Simulation summary

Calculations on Cr3Se8 (R-3, No. 148) with r2SCAN yield an average volume per atom of 20.9 A^3/atom.
With PBEsol, we obtain for C15 Os2La an average volume per atom of 18.7 A^3/atom. Measurements on it find a volume of 19.29 Å³/atom (diffraction).